We ran r²SCAN on BaBiTaO6 (P-31c) and found that its Ba-site V<sub>zz</sub> is -3.26 ×10²¹ V/m², its η<sub>Q</sub>(Ba) is 0.00, its magnitude of C<sub>Q</sub>(Ba) is 18.6 MHz, its highest pure quadrupole resonance frequency of barium is 9.29 MHz, its Bi-site V<sub>zz</sub> is 4.97 ×10²¹ V/m² and its η<sub>Q</sub>(Bi) is 0.00.

When PtSe2 (P-3m1) is calculated with r²SCAN, the average volume per atom is 23.2 A^3/atom. When it is measured, the volume is 20.18 Å³/atom (diffraction).

When Au<sub>2</sub>Rb<sub>5</sub>CsBr<sub>4</sub> (C2/m) (-1% biaxial strain parallel to (001)) is calculated with r²SCAN, the lowest ω<sub>opt</sub>(Γ) (< 0 if imaginary) is 32.91 cm-1, the mean electronic dielectric constant ε<sub>∞</sub> is 2.796 and the direction-averaged n(0) is 1.672.

We ran r²SCAN+rVV10 on a-HfO<sub>2</sub>–SiO<sub>2</sub> (80 mol% HfO<sub>2</sub>, 20 mol% SiO<sub>2</sub>) (remark: a learned potential made the glass) and found that its mass density is 7.994 g/cm³, its tensile modulus is 138.710 GPa, its average cation CN is 5.828, its average bond length is 2.036 Å and its formation energy relative to the pure elements is -3.559 eV atom⁻¹.

We ran r²SCAN+rVV10 on In<sub>7</sub>CsS<sub>9</sub> (Pmmn) and found that its maximum phonon wavenumber is 362 cm-1, its average phonon frequency is 176 cm-1, its first-moment Debye temperature is 338 K, its width of the largest phonon bandgap is 16 cm-1, its ZPVE is 32.7 meV per atom and its specific heat at constant volume at 298 K is 0.321 J/g·K.

When Ni<sub>5</sub>V<sub>3</sub>Sb<sub>5</sub> (C2) is calculated with HSE, the theoretical direct gap E<sub>g</sub>^dir is 0.96 eV, the theoretical SOC-corrected band gap is 0.60 eV and the theoretical direct gap E<sub>g</sub>,dir with spin-orbit coupling included is 0.94 eV.

When As incorporated on the S sublattice (site 1 of 7) in Sn<sub>2</sub>Ta<sub>2</sub>S<sub>7</sub>Se (P3m1) (1 out of 28) is calculated with HSE06+D3(BJ), the energy of substitution is 2.20 eV.

When an atomically thin sheet of cobalt monoselenide (double layer, interlayer rotation 180°, Se at the Co top site) is calculated with r²SCAN, the average DOS within approximately ±0.2 eV of the Fermi level is 0.824 states/eV per atom.